Computed values

PBEsol run on B1 Ga3 P4 (Amm2) finished: electron effective mass = 0.29 m_e
LDA run on CuInSiTe4 (I-4) finished: electron effective mass = 0.45 m_e
r2SCAN+D3(BJ) run on Hf1 Se6 Zr2 (P-31c), (0001) plane strained biaxially by +1% finished: electron effective mass = 0.56 m_e
LDA run on alpha-V₂O₅ (Pmmn), +4.5% shear, axes [001] and [010] finished: electron effective mass = 2.56 m_e
r2SCAN run on Bi1 La3 O7 (Cmcm) finished: electron effective mass = 0.89 m_e
LDA run on H8 N2 S2 Si4 (C2/c), (100)-plane biaxial strain: -3%, cell clamped out of plane finished: electron effective mass = 1.00 m_e
HSE06 run on r-BN finished: electron effective mass = 0.48 m_e
r2SCAN+U run on Br6 Fr2 U1 (Fm-3m) finished: electron effective mass = 10.00 m_e
r2SCAN run on Cu2 Fe1 Se4 Si1 (I-42m) finished: electron effective mass = 4.10 m_e
r2SCAN run on Bi2 Mg1 O6 Ti1 (P2₁/c) finished: electron effective mass = 0.94 m_e
r2SCAN+rVV10 run on cubic CdSe (F-43m) finished: electron effective mass = 0.10 m_e [measured: CdSe (F-43m): electron mass 0.119 m_e (film, doped, 10.5 nm, 4.2 K, cyclotron resonance)]
r2SCAN run on Ag1 Au1 Cr2 Se4 (P-6m2) finished: electron effective mass = 0.75 m_e